Calculated properties

## TiAg intermetallic (No. 166)
AM05 results
calculated band gap: 0.0 eV

## BaMgNi5P2 (P4/mmm), +1% uniaxial strain along [110]
r2SCAN meta-GGA results
mean transverse strain: -0.456 %

## cesium zinc hydride (Cs3ZnH5) (No. 140), CB electrons
HSE06 with spin–orbit coupling results
highest power factor over relaxation time (300 K): 11 ×10¹⁰ W/(m K² s)
highest power factor over relaxation time (600 K): 34 ×10¹⁰ W/(m K² s)
highest power factor over relaxation time (900 K): 61 ×10¹⁰ W/(m K² s)

## ordered AlP0.25As0.75 (No. 38), 2 GPa
r2SCAN meta-GGA results
lowest optical phonon at the zone centre (negative if imaginary): 77.32 cm⁻¹
mean lattice thermal conductivity at 300 K: 62.40 W/(m K)
mean lattice thermal conductivity at 300 K with a single isotope of each element: 62.40 W/(m K)

## palmierite-type Ba3P2O8
AM05 results
volume: 15 Å³/atom
observed: volume 14.64 Å³/atom (diffraction)

## ZnBeSi2N4 (No. 82)
r2SCAN meta-GGA results
mean electron mass: 0.44 m_e

## barium titanium oxide (BaTi2O5) (No. 5)
HSE06 hybrid DFT results
remark: without LO-TO splitting
top optical phonon: 915 cm-1
observed: highest zone-centre phonon 881.5 cm⁻¹ (confocal Raman)

## ordered GaAs0.25P0.75 (No. 215)
r2SCAN meta-GGA results
mean linear thermal expansion at 300 K: 5.6 ppm/K
mean linear thermal expansion from 300 to 1000 K: 6.4 ppm/K
fully quasi harmonic thermal expansion at 300 K: 5.7 ppm/K
mean Gruneisen parameter at 300 K: 0.79
thermal pressure at 300 K: 1.4 MPa/K
zero point swelling: 0.44 % of volume

## V4Mo2Ru3 intermetallic (No. 164), recoil-free γ-ray resonance absorption by ruthenium-99
r2SCAN meta-GGA results
mean isomer shift against Ru metal: 0.13 mm/s

## InGaZnO4 (P2/m), N on O's site next to a vacancy of Ga, an ordered alloy
HSE06 hybrid DFT results
remark: the host may rearrange around N_O–v_Ga(0); the host may rearrange around v_Ga(0); v_Ga can rearrange into a lower defect
binding energy (positive if they attract) (N_O(0) + v_Ga(0) → N_O–v_Ga(0)): 3.36 eV

## NaBC (P63/mmc), (11-20) surface, 8.4 Å film
DFT-LDA results
remark: doubtful: it includes the strain energy of another functional's geometry
surface energy: 1.7 J/m2

## calcium magnesium oxide (Ca2MgO3) (No. 164)
r²SCAN+D4 results
remark: without LO-TO splitting
top optical phonon: 574 cm-1

## chalcopyrite LiGaTe2 (No. 122), gap: HSE06, wavelength: 589, thickness: 500
r²SCAN with independent particles and HSE06's gap, at long wavelengths results
long-wave refractive index by independent particles: 2.58
long-wave birefringence by independent particles: 0.029

## Ag2VAsO6 (No. 2)
DFT (PBEsol) results
remark: doubtful
mean electronic relative permittivity: 5.643
long-wavelength refractive index (mean over directions): 2.375

## Y2IrCu intermetallic (No. 11)
r2SCAN meta-GGA results
field gradient Vzz (Cu): -3.82 ×10²¹ V/m²
field gradient's asymmetry (Cu): 0.97
quadrupole coupling size (Cu): 20.3 MHz
highest NQR line (Cu): 11.7 MHz

## manganese vanadium oxide (MnV4O12) (No. 5)
r²SCAN+U results
largest spin moment within a sphere: 2.51 μB